DFT results

We ran the RPA on formation and cohesion (on PBEsol's orbitals) on half-Heusler LiCdAs (F-43m) and found that its E$_{coh}$ (RPA) is 2.28 eV atom⁻¹.
When Ti$_{4}$H$_{7}$ (P$\bar{4}$3m, cubic) is calculated with the RPA on formation and cohesion (on PBE's orbitals), the E$_{coh}$ (RPA) is 3.55 eV atom⁻¹ and the compound formation energy from RPA total energies is -0.45 eV atom⁻¹.
We ran the RPA on formation and cohesion (on PBEsol's orbitals) on ZnCa$_{2}$N$_{2}$ (I4/mmm, tetragonal) and found that its E$_{coh}$ (RPA) is 3.50 eV atom⁻¹ and its compound formation energy from RPA total energies is -0.75 eV atom⁻¹. Experimentally, ZnCa2N2 (I4/mmm) has a formation enthalpy of -379 kJ/mol, or -0.785 eV/atom (298 K, calorimetry).
We ran the RPA on formation and cohesion (on PBEsol's orbitals) on Cu$_{3}$LiSi (P4/nmm, tetragonal) and found that its E$_{coh}$ (RPA) is 3.24 eV atom⁻¹ and its compound formation energy from RPA total energies is -0.15 eV atom⁻¹.
When CsIO$_{4}$ (I4$_{1}$/a, tetragonal) is calculated with the RPA on formation and cohesion (on PBEsol's orbitals), the E$_{coh}$ (RPA) is 2.65 eV atom⁻¹.
We ran the RPA on formation and cohesion (on PBEsol's orbitals) on AlTiRh$_{2}$ (Fm$\bar{3}$m, cubic) and found that its E$_{coh}$ (RPA) is 5.59 eV atom⁻¹.
We ran the RPA on formation and cohesion (on PBEsol's orbitals) on BaGaSn (P3m1) and found that its E$_{coh}$ (RPA) is 3.14 eV atom⁻¹.
We ran the RPA on formation and cohesion (on PBEsol's orbitals) on LiCo2Ge4 (R-3m) and found that its E$_{coh}$ (RPA) is 3.65 eV atom⁻¹.